{"compound": "InGaS₃", "space_group": "#169", "system": "-2% biaxial strain in the (0001) plane", "method": "DFT (r2SCAN)", "remark": "doubtful: two programs disagree under PBEsol", "hole effective mass mh* harmonically averaged over directions [m_e]": 4.380}
{"compound": "Ca₃Ga₂As₄", "space_group": "#15", "method": "DFT (PBEsol)", "hole effective mass mh* harmonically averaged over directions [m_e]": 0.182, "arithmetic mean of the Voigt and Reuss shear moduli [GPa]": 29.36, "VRH Young's modulus [GPa]": 73.99, "maximum phonon frequency at Γ (simulation cell) [cm⁻¹]": 262.7, "Poisson's ratio (Voigt–Reuss–Hill average)": 0.260, "longitudinal sound speed in the polycrystalline material [km/s]": 4.558}
{"compound": "LuScCu₂O₂S₂", "space_group": "#99", "method": "TASK", "hole effective mass mh* harmonically averaged over directions [m_e]": 1.037}
{"compound": "C₅H₁₆N₂O₁₀P₂", "space_group": "#2", "system": "at 1 GPa", "method": "rVV10", "remark": "doubtful", "hole effective mass mh* harmonically averaged over directions [m_e]": 7.537}
{"compound": "CuMnO₂", "space_group": "#2", "system": "-1% uniaxial strain along [100]", "method": "DFT (PBEsol)", "hole effective mass mh* harmonically averaged over directions [m_e]": 1.573, "largest single-site spin moment (m_max) [μ_B]": 3.466, "strain energy [meV/atom]": 0.728, "σ_uniaxial (tensile > 0) [GPa]": -1.892, "experiment": "unstrained CuMnO2 (triclinic, magnetically ordered, P-1): ordered moment = 3.05 μB (powder, for Mn, earlier neutron diffraction)"}
{"compound": "As₄SO₇", "space_group": "#2", "system": "at 1.5 GPa", "method": "rev-vdW-DF2", "remark": "doubtful", "hole effective mass mh* harmonically averaged over directions [m_e]": 1.290}
{"compound": "RbLiTe", "space_group": "#187", "method": "DFT (r2SCAN)", "remark": "doubtful", "hole effective mass mh* harmonically averaged over directions [m_e]": 0.837}
{"compound": "Cd₂PbZnSe₄", "space_group": "#121", "method": "PBEsol+U", "hole effective mass mh* harmonically averaged over directions [m_e]": 0.547}
{"compound": "Ca4H6BrCl", "space_group": "C2/m", "system": "-3% uniaxial strain along [010]", "method": "MS0", "hole effective mass mh* harmonically averaged over directions [m_e]": 0.315}
{"compound": "KNa₅H₄F₂", "space_group": "#65", "method": "vdW-DF-cx", "hole effective mass mh* harmonically averaged over directions [m_e]": 1.484, "energy relative to the composition-weighted average of K₃H₂F and Na₃H₂F in their I4/mmm forms [meV/atom]": 23.57}
{"compound": "Fr₂BaSrF₆", "space_group": "#225", "method": "WC", "remark": "doubtful", "hole effective mass mh* harmonically averaged over directions [m_e]": 1.480}
{"compound": "AgAlGeSeS₃", "space_group": "#1", "method": "r2SCAN+D3(BJ)", "remark": "doubtful", "hole effective mass mh* harmonically averaged over directions [m_e]": 1.347}
{"compound": "SrGaTaS₅", "space_group": "#15", "method": "DFT (r2SCAN)", "hole effective mass mh* harmonically averaged over directions [m_e]": 0.291}
{"compound": "C₂N₂S₃", "space_group": "#62", "method": "r2SCAN+D3(BJ)", "remark": "doubtful: it relaxed to a cell whose proportions differ from the given one's by over 8%", "hole effective mass mh* harmonically averaged over directions [m_e]": 2.593}
{"compound": "MgCdZn₂Se₂S₂", "space_group": "#8", "method": "DFT (r2SCAN)", "hole effective mass mh* harmonically averaged over directions [m_e]": 0.537, "arithmetic mean of the Voigt and Reuss shear moduli [GPa]": 22.49, "VRH Young's modulus [GPa]": 60.09, "Poisson's ratio (Voigt–Reuss–Hill average)": 0.336, "longitudinal sound speed in the polycrystalline material [km/s]": 4.574}
{"compound": "ScSnSbTe4", "space_group": "R3m", "method": "r2SCAN+rVV10", "remark": "doubtful", "hole effective mass mh* harmonically averaged over directions [m_e]": 0.470}